Calculated properties

| Crystal | Symmetry | Case | Functional | Remark | Electron-phonon resistivity at 300 K [micro-ohm cm] | experiment |
|---|---|---|---|---|---|---|
| Pt2In3 | P-3m1 | - | PBEsol | - | 9.9 | - |
| ordered Hf0.5Zr1.5AlC | P3m1 | - | PBEsol | - | 18.3 | - |
| TiAl3-type Ga3Nb | - | -1.5% equibiaxial strain in (001) | PBEsol | - | 20.0 | - |
| intermetallic LaPt5 | P6/mmm | - | r2SCAN | - | 23.4 | - |
| Th2B3C2 | Cmmm | - | r2SCAN | - | 20.6 | - |
| rock-salt HfN | Fm-3m | -1.2% biaxial strain in the (110) plane | PBEsol | - | 10.5 | unstrained HfN (cubic, Fm-3m): resistivity 33 μΩ cm (298 K) |
| SrLaOs2N4 (strontium lanthanum osmium nitride) | P4/mmm | - | PBEsol | - | 9.2 | - |
| δ-Ni2Al3 | - | pressurized to 6 GPa | PBEsol | - | 4.7 | - |
| cubic Laves phase Be2Ta | - | - | PBEsol | - | 39.3 | - |
| AlB2-type titanium diboride | - | +1% equibiaxial strain in (0001) | r2SCAN | - | 7.5 | unstrained TiB2 (P6/mmm): resistivity 9 μΩ cm (298 K, probably sintered sample) |
| β-LiAl | Fd-3m | +1.5% uniaxial strain along [111] | PBEsol | - | 33.6 | unstrained LiAl (Fd-3m): resistivity 21 μΩ cm (295 K) |
| NbSiAs | P4/nmm | -1% biaxial strain in the (001) plane | PBEsol | doubtful | 35.4 | unstrained NbSiAs (P4/nmm): resistivity 410 μΩ cm (300 K) |
| BaIr2B2 (barium iridium boride) | I4/mmm | - | r2SCAN | - | 27.8 | - |
| PaAs (protactinium arsenide) | Fm-3m | - | PBEsol | - | 8.8 | - |
| white tin (tin) | - | pressurized to 2 GPa | PBEsol | - | 8.4 | Sn (β (white tin), tetragonal, I41/amd) at ambient pressure: resistivity 11.5 μΩ cm (293 K) |
| Li2Pt2H3 (lithium platinum hydride) | Pmmm | - | r2SCAN | - | 3.5 | - |
| LiPd2CuH (lithium palladium copper hydride) | P4/mmm | - | r2SCAN | - | 7.7 | - |
| intermetallic AlRh | P3m1 | - | PBEsol | - | 11.9 | - |
| intermetallic Hf2Hg | I4/mmm | - | r2SCAN | - | 51.3 | - |
| Pd | Fm-3m | - | r2SCAN | - | 9.7 | resistivity 10.8 μΩ cm (bulk value) |
| molybdenum phosphide | P-6m2 | uniaxial strain ∥ [11-20]: -1.5%, transverse dimensions constant | PBEsol | - | 9.7 | - |
| HfTi2N3 (hafnium titanium nitride) | I4/mmm | - | PBEsol | - | 24.1 | - |
| B1 lanthanum monosulfide | - | biaxially strained by +2% in the (001) plane, cell otherwise fixed | r2SCAN | - | 22.2 | unstrained LaS (cubic, Fm-3m): resistivity 25 μΩ cm |
| NiPtInSb | P3m1 | - | r2SCAN | - | 11.6 | - |
| NbTaVC2 | R3m | - | PBEsol | - | 16.1 | - |
| fluorite-type LaH2 | Fm-3m | - | PBEsol | - | 16.3 | resistivity 30 μΩ cm (295 K) |
| intermetallic RuIrAgCu | P3m1 | - | PBEsol | - | 13.3 | - |
| MAX-phase Ti2CGe | - | - | PBEsol | - | 16.1 | resistivity 30 μΩ cm (211 MAX phase, 300 K) |
| intermetallic K2Au | I4/mmm | - | r2SCAN | - | 44.9 | - |
| KAlGe (potassium aluminum germanide) | P4/nmm | - | r2SCAN | - | 105.8 | - |
| fluorite-type vanadium dihydride | - | -1.5% equibiaxial strain in (001) | PBEsol | - | 11.7 | - |
| omega-titanium | - | pressurized to 8 GPa | PBEsol | - | 42.1 | Ti (hcp, P63/mmc) at ambient pressure: resistivity 43.5 μΩ cm (298 K) |